First-principles data

CrPd₂ (No. 69) was studied in AM05, where its net magnetization equals 0.0 μB per atom.
Holes in CsNaTiO3 (Cmcm) was studied in r2SCAN + spin-orbit coupling, where its 300 K Seebeck coefficient when doped to 1e+18 carriers per cubic centimeter equals 720 uV/K, its 300 K Seebeck coefficient when doped to 1e+19 carriers per cubic centimeter equals 522 uV/K, its 300 K Seebeck coefficient when doped to 1e+20 carriers per cubic centimeter equals 324 uV/K and its 300 K Seebeck coefficient when doped to 1e+21 carriers per cubic centimeter equals 129 uV/K.
La2Pd3PtAgGa3 (Cm) (-3% biaxial strain in the (001) plane, other dimensions held) was studied in PBEsol, where its electronic DOS in a window of about ±0.4 eV centered on the Fermi energy equals 0.500 states/eV per atom, its elastic strain energy equals 26.50 meV/atom and its average of the two in-plane principal stresses (tension taken as positive) equals -8.084 GPa.
Ag2CdGeTe4 (I-4) was studied in r2SCAN+rVV10 and r2SCAN, where its maximum longitudinal piezoelectric coefficient e33* equals 0.11 C/m2, its largest longitudinal piezoelectric modulus d equals 2.9 pC/N, its maximum shear piezoelectric response d_shear equals 7.8 pC/N, its magnitude of the hydrostatic piezoelectric coefficient dh equals 0.0 pC/N, its maximum longitudinal piezoelectric voltage coefficient g33* equals 23.2 mV m/N and its maximum piezoelectric coupling k² for the thickness mode equals 0.1 %.
Within optB88-vdW, C14 ScFe₂ (No. 194) is found to have a Sc spin moment of 0.34 μB and a Fe spin moment of 1.59 μB.
Within r2SCAN+rVV10, Sr₂GaSnAs (No. 11) is found to have a calculated energy band gap of 0.0 eV.
Within r2SCAN + spin-orbit coupling, MnCoSn₄ (No. 87) is found to have an orbital magnetic moment of cobalt with spins along c of 0.047 μB and a Co orbital moment for magnetization along the a axis of 0.062 μB.
Within HSE06, a random alloy of In0.5Ga0.5Se (P63/mmc) is found to have a calculated energy band gap of 1.5 eV.
Sr₂Pd₂Ag (No. 71) was studied in r2SCAN, where its reflectance (λ = 450 nm) equals 43 %, its reflectance (λ = 550 nm) equals 44 %, its reflectance (λ = 633 nm) equals 46 % and its reflectance (λ = 650 nm) equals 47 %.
Within r2SCAN, CdPb₂Sn₃Te₅Se (No. 8) is found to have a density of 6.871 g/cm³, an average nearest-neighbor distance ⟨dNN⟩ of 3.004 Å, a cell parameter a of 19.81 Å, a b of 4.457 Å, a c-axis lattice parameter of 8.949 Å and a β (conventional cell) of 101.9 °.
Within rev-vdW-DF2, GeSb₂S₄ (No. 166) is found to have an E_f of -0.2 eV/atom.
Within MACE-MPA-0 (machine-learned potential), Nb₃WMo₄ (No. 123) is found to have an E_f of -0.1 eV/atom.
NiCr₃O₆ (No. 146) was studied in r2SCAN+U shifted to the HSE06 gap, where its calculated absorption edge offset above Eg equals 0.09 eV, its optical absorption edge at 10 μm⁻¹ (direct transitions only) equals 1.63 eV, its α at 589 nm (direct transitions only) equals 23 per μm and its theoretical maximum power conversion efficiency of a 0.5 μm thick solar cell from direct absorption equals 28.2 %.
Within r2SCAN, KSrBi (No. 129) is found to have an optical transition energy (median) of 3.319 eV.
Within r2SCAN, LaMg5Ga2 (Immm) is found to have a C44 of 19.5 GPa, a C55 of 51.6 GPa and a C66 of 40.3 GPa.
Experiment gives CrB2 (P6/mmm) an ordered moment of 0.5 μB (for Cr, in a cycloidal order, by neutron scattering, on a very thin sample). AlB2-type CrB2 (P6/mmm) (+2.25% shear strain between [1-100] and [11-20]) was studied in HISS, where its electronic DOS in a window of about ±0.2 eV centered on the Fermi energy equals 0.161 states/eV per atom, its spin polarization around the Fermi energy equals 3.05 %, its max. atomic spin moment ms equals 2.555 μB, its elastic strain energy equals 3.710 meV/atom and its shear stress τ equals 6.638 GPa.
InSn₂Bi (No. 160) was studied in r2SCAN+rVV10, where its N(EF) equals 0.44 per eV per atom.
BaBiCuSe₃ (No. 11) was studied in r2SCAN+rVV10, where its per-atom electron population of the occupied Ba(5p) states equals 6.0, its VBM-referenced center of mass of the occupied Ba 5p partial DOS equals -13.45 eV, its per-atom electron population of the occupied Bi(6s) states equals 2.0, its VBM-referenced center of mass of the occupied Bi 6s partial DOS equals -10.87 eV, its per-atom electron population of the occupied Bi(6p) states equals 2.2 and its per-atom electron population of the occupied Cu(3d) states equals 9.8.
Cs2ScGaTe4 (Fddd) was studied in r2SCAN+rVV10, where its electric field gradient Vzz at Te equals 36.7 ×10²¹ V/m² and its ηQ(Te) equals 0.04.
Within r2SCAN, RaMgSi (P4/nmm) is found to have a ħω_p of 1.14 eV, a Fermi velocity vF (rms) of 4.05 ×10⁵ m/s, a λ × ρ0 of 167 ×10⁻¹⁶ Ω m², a ħω_p,min of 0.73 eV, a maximum plasma frequency of 1.29 eV and an electrical resistivity times electron mean free path (ρ·λ) for transport along the best axis of 139 ×10⁻¹⁶ Ω m².
As measured, MnF2 (phase not stated) has a band gap of 9.9 eV (polymorph uncertain). MnF₂ (No. 205) was studied in HSE06, where its calculated energy band gap equals 4.7 eV.
Within r2SCAN, NbMnPt6 (P4/mmm) is found to have a site-resolved magnetic moment (Nb) of 0.05 μB and a site-resolved magnetic moment (Mn) of 4.25 μB.
Within r2SCAN, Cs₂HgZn₂H₆ (No. 2) is found to have an energy above the convex hull of 38 meV/atom, an energy of cohesion of 1.90 eV/atom, a density of 4.13 g/cm³ and an energy of formation including the spin-orbit interaction of -0.181 eV/atom.
Sr₃Ag₈Al₃ (No. 12) was studied in r2SCAN, where its shortest Ag–Al distance equals 2.58 Å and its shortest Sr–Ag distance equals 3.11 Å.